| Formula | Symmetry | System | Functional | Remark | Result | expt. |
|---|---|---|---|---|---|---|
| Bi2Sb2Te3 | R-3m | temperature: 300 | a constant relaxation time in r²SCAN with spin-orbit coupling | - | Seebeck coefficient S at 300 K and zero doping 2 μV K⁻¹ | - |
| ScSbSe2Te | R3m | two-dimensional crystal, 1 layer | PBE+D3(BJ) | - | cleavage energy E_cl 0.49 J/m² | - |
| LiSr2NiN2 | Pmmm | - | PBEsol | - | room-temperature resistivity 4.5 micro-ohm cm | - |
| V2O3F | Pc | - | PBE+U | - | V/N 10.6 Å³ per atom | - |
| KCd4As3 | P4/mmm | - | r²SCAN+rVV10 | - | total magnetic moment per atom 0.00 Bohr magnetons per atom | - |
| InAlP2 | P-4m2 | -1.6% uniaxial strain along [110] | PBE | - | V/N 23.3 Å³ per atom | - |
| MgPb3S4 | Pm-3m | - | MACE-MPA-0 (machine-learned potential) | - | V/N 25.5 Å³ per atom | - |
| Li4BO2I3 | C2 | - | PBE | - | formation energy ΔE_cp relative to the most competing phases 41 meV atom⁻¹ | - |
| TiSiC2 | P-4m2 | -2% biaxial strain in the (110) plane | PBEsol | - | calculated band gap E_g 0.47 eV | - |
| BeGa2O4 | Fd-3m | - | r2SCAN | - | Fröhlich coupling constant for electrons 1.36; large electron polaron binding energy 131.8 meV; high-frequency relative permittivity used in polaron modelling 3.57; zero-frequency permittivity ε(0) used in polaron modelling 11.3; average LO phonon energy 95 meV | - |
| rock-salt MgS | Fm-3m | at 15 GPa | PW91 | - | calculated E_g (direct) 4.870 eV | - |
| LiMnN | F-43m | - | r2SCAN | - | formation energy -0.48 eV atom⁻¹ | - |
| MoMn2Ga2 | I4/mmm | - | r2SCAN | - | V/N 15.0 Å³ per atom | - |
| Cs2AgSbBr6 | P-3m1 | - | r2SCAN | - | electronic part of the relative permittivity at the r²SCAN level 3.86 | - |
| Ga3Al2P2As3 | R3m | (11-20) slab, 6.0 Å film | PBE | - | VBM depth below vacuum 5.27 eV | - |
| Cs2MnSnCl6 | P4/mbm | - | r²SCAN+rVV10 | or more | largest principal effective mass of holes 50 m₀ | - |
| YPS4 | I-4 | - | r2SCAN | - | effective mass of electrons 1.36 m₀ | - |
| La3NdFe4O12 | Pm | - | r²SCAN+U | - | formation energy -2.84 eV atom⁻¹ | - |
| KH2SeI | Pmma | - | rev-vdW-DF2 | - | crystal density 2.67 g/cm^3; formation energy ΔE_cp relative to the most competing phases 73 meV atom⁻¹ | - |
| AlSiTe3 | P-31m | temperature: 300 | self-consistent phonons (a learned potential corrected by r²SCAN+rVV10, on DFT's structure as the potential relaxed it when warm) | - | SCPH lowest static phonon frequency of the superlattice at 300 K with an interatomic potential corrected to the r2SCAN level 15 cm⁻¹; lowest cell-doubling ω_static (SCPH, 300 K, r2SCAN-corrected MLP) 15 cm⁻¹; static-limit frequency of the softest q = 0 optical phonon at 300 K from SCPH with a machine-learned force field corrected to r²SCAN 66 cm⁻¹; SCPH anharmonicity parameter σ at T = 300 K with an interatomic potential corrected to the r2SCAN+rVV10 level 0.22; volume at 300 K from SCPH with an r2SCAN-corrected machine-learned potential 29.50 Å³ per atom; F_vib(300 K, SCPH, r2SCAN-corrected MLIP) -29.1 meV atom⁻¹ | - |
| millerite (NiS) | - | (11-20) slab, 14.1 Å film | optB86b-vdW | - | calculated band gap E_g 0.00 eV | bulk NiS (hexagonal NiAs-type, low-temperature phase, P63/mmc): band gap 0.15 eV (single crystal, optical reflectivity) |
| Ba3MgTe2F4 | I-4m2 | - | r2SCAN | - | crystal density 4.94 g/cm^3; formation energy ΔE_cp relative to the most competing phases 109 meV atom⁻¹; cohesive energy per atom 4.74 eV atom⁻¹ | - |
| NaGe2 | P-3m1 | - | LDA | - | θ_D^el 245.7 K | - |
| high-temperature tetragonal La2NiO4 | - | transition: Néel | r²SCAN fit to orders, mean field | - | mean-field T_N from exchange constants fitted to magnetic orderings 738 K | - |